Simulation summary

Task: estimate the r2SCAN+U result for CuBiTeO6 (P4_2nm).
Answer: energy above the convex hull 101 meV/atom, N(EF) 0.16 per eV per atom, Sommerfeld constant without mass enhancement 3.33 mJ/(mol K²), crystal density 7.41 g/cm3 and formation energy E_f calculated with spin–orbit coupling (SOC) -0.957 eV per atom

Task: estimate the PBEsol+DMFT result for TiCo4Pt (F-43m) (-1% biaxial strain in the (111) plane).
Answer: electronic specific heat coefficient Cel/T 72.30 mJ/(mol K²)

Q: What does r²SCAN give for Mg3LaRb2F12 (R-3m)?
A: The energy above the convex hull is 82 meV/atom, the cohesive energy is 4.70 eV per atom, the N(EF) is 0.65 per eV per atom, the Sommerfeld constant without mass enhancement is 27.5 mJ/(mol K²) and the crystal density is 3.83 g/cm3.

Task: estimate the r2SCAN+rVV10 result for Cs3SbS3 (P213).
Answer: Cv (T = 50 K) 95.2 J/(mol K), Cv (T = 100 K) 133.7 J/(mol K), Cv (T = 200 K) 159.6 J/(mol K), Cv (T = 298 K) 167.3 J/(mol K), Cv (T = 600 K) 172.9 J/(mol K) and Cv (T = 1000 K) 173.6 J/(mol K)

Task: estimate the r²SCAN result for CaBaF5 (Pmmm).
Answer: energy above the convex hull 63 meV/atom, cohesive energy 4.77 eV per atom, N(EF) 0.57 per eV per atom, Sommerfeld constant without mass enhancement 9.31 mJ/(mol K²) and crystal density 4.44 g/cm3

Task: estimate the r²SCAN result for Al2ZnCuLa (Imm2).
Answer: energy above the convex hull 56 meV/atom, cohesive energy 3.72 eV per atom, N(EF) 0.44 per eV per atom, Sommerfeld constant without mass enhancement 5.20 mJ/(mol K²) and crystal density 5.49 g/cm3

Q: What does r²SCAN give for SrBPO5 (P3121)?
A: The S_vib(50 K) is 9.6 J/(mol K), the S_vib(100 K) is 33.6 J/(mol K), the S_vib(200 K) is 82.4 J/(mol K), the S_vib(298 K) is 124.8 J/(mol K), the S_vib(600 K) is 227.2 J/(mol K) and the S_vib(1000 K) is 318.4 J/(mol K).

Q: What does PBEsol give for Heusler GaNi2Ti (Fm-3m)?
A: The softest optical mode frequency at q = 0 (negative if unstable) is 123.0 cm⁻¹, the average linear thermal expansion coefficient at 300 K is 12.03 ×10⁻⁶ K⁻¹, the average Grüneisen parameter at 300 K is 2.074, the heat capacity Cp at 300 K is 97.68 J/(mol K) and the entropy S at T = 298.15 K is 129.36 J/(mol K).

Task: estimate the r²SCAN result for Sc4GeSe3 (I4/mmm).
Answer: S_vib(50 K) 18.4 J/(mol K), S_vib(100 K) 76.8 J/(mol K), S_vib(200 K) 182.4 J/(mol K), S_vib(298 K) 254.4 J/(mol K), S_vib(600 K) 389.6 J/(mol K) and S_vib(1000 K) 490.4 J/(mol K)

Q: What does r²SCAN give for wurtzite carborundum (SiC) (wurtzite input cell)?
A: The entropy S at T = 298.15 K is 16.304 J/(mol K).
In the lab, SiC (phase not stated) shows a standard entropy of 16.61 J/(mol K) (298.15 K).

Task: estimate the r²SCAN result for MoWB (Fmmm).
Answer: energy above the convex hull 49 meV/atom, cohesive energy 6.90 eV per atom, N(EF) 0.61 per eV per atom, Sommerfeld constant without mass enhancement 4.35 mJ/(mol K²), crystal density 13.18 g/cm3 and formation energy E_f calculated with spin–orbit coupling (SOC) -0.294 eV per atom

Task: estimate the r²SCAN result for Ag2La2Sr (Cmcm).
Answer: energy above the convex hull 45 meV/atom, cohesive energy 3.26 eV per atom, N(EF) 0.96 per eV per atom, Sommerfeld constant without mass enhancement 11.30 mJ/(mol K²) and crystal density 6.30 g/cm3

Task: estimate the r2SCAN+rVV10 result for AgYCaSe3 (P2_1/m).
Answer: Cv (T = 50 K) 58.2 J/(mol K), Cv (T = 100 K) 110.4 J/(mol K), Cv (T = 200 K) 138.0 J/(mol K), Cv (T = 298 K) 144.0 J/(mol K), Cv (T = 600 K) 148.2 J/(mol K) and Cv (T = 1000 K) 149.4 J/(mol K)

Q: What does r²SCAN give for Au6Pd5Zr (Immm)?
A: The energy above the convex hull is 44 meV/atom, the cohesive energy is 4.21 eV per atom, the N(EF) is 0.40 per eV per atom, the Sommerfeld constant without mass enhancement is 11.2 mJ/(mol K²), the crystal density is 15.07 g/cm3 and the formation energy E_f calculated with spin–orbit coupling (SOC) is -0.326 eV per atom.

Task: estimate the r²SCAN result for Y4Rh2CuGa (P4/mmm).
Answer: energy above the convex hull 68 meV/atom, cohesive energy 4.90 eV per atom, N(EF) 0.60 per eV per atom, Sommerfeld constant without mass enhancement 11.28 mJ/(mol K²) and crystal density 6.91 g/cm3

Q: What does PBEsol+DMFT give for Pd4Se (P-42_1c) (biaxially strained by -3% in the (001) plane)?
A: The electronic specific heat coefficient Cel/T is 5.725 mJ/(mol K²).

Q: What does first-order quasi-harmonic phonons in HSE06 (with r2SCAN's k-mesh correction) give for InO (I4/mmm)?
A: The αL (directional avg., 300 K, HSE06) is 6.9 ×10⁻⁶ K⁻¹, the average linear CTE (300–1000 K, HSE06) is 8.1 ×10⁻⁶ K⁻¹, the HSE06 Grüneisen parameter γ at 300 K is 1.04, the (∂P/∂T)_V at 300 K (HSE06) is 1.97 MPa/K, the HSE06 bulk modulus (Reuss average) at 300 K is 94.3 GPa and the Cp(300 K) from HSE06 is 42.0 J/(mol K).

Task: estimate the PBEsol+DMFT result for NiSe2 (nickel diselenide) (I4_1/amd).
Answer: electronic specific heat coefficient Cel/T 3.744 mJ/(mol K²)
As measured, NiSe2 (Pa-3) has a Sommerfeld coefficient of 8.49 mJ/(mol K²) (by heat capacity).

Task: estimate the PET-OMAD-S (machine-learned potential) result for V2LaSi2C (P4/mmm).
Answer: softest optical mode frequency at q = 0 (negative if unstable) 146.3 cm⁻¹, average linear thermal expansion coefficient at 300 K 8.650 ×10⁻⁶ K⁻¹, average Grüneisen parameter at 300 K 1.574, heat capacity Cp at 300 K 128.22 J/(mol K) and entropy S at T = 298.15 K 136.86 J/(mol K)

Q: What does PBEsol+DMFT give for Sn4VTe10 (P-3m1) (-3% strain along [11-20], no Poisson relaxation)?
A: The electronic specific heat coefficient Cel/T is 75.46 mJ/(mol K²).

Q: What does PBEsol+DMFT give for V2Nb4CN (P-3m1)?
A: The electronic specific heat coefficient Cel/T is 52.600 mJ/(mol K²).

Q: What does PBEsol+DMFT give for Pb2CrO4 (I4/mmm)?
A: The electronic specific heat coefficient Cel/T is 38.892 mJ/(mol K²).

Q: What does r²SCAN give for NaYbSO4F (C2/c)?
A: The energy above the convex hull is 155 meV/atom, the cohesive energy is 4.70 eV per atom, the N(EF) is 0.21 per eV per atom, the Sommerfeld constant without mass enhancement is 4.00 mJ/(mol K²), the crystal density is 4.46 g/cm3 and the formation energy E_f calculated with spin–orbit coupling (SOC) is -2.400 eV per atom.

Task: estimate the r²SCAN result for Ni5P2 (Ibam).
Answer: energy above the convex hull 27 meV/atom, cohesive energy 4.74 eV per atom, N(EF) 0.52 per eV per atom, Sommerfeld constant without mass enhancement 8.68 mJ/(mol K²) and crystal density 7.95 g/cm3
When Ni5P2 (phase not stated) is measured, the density is 7.5 g/cm³.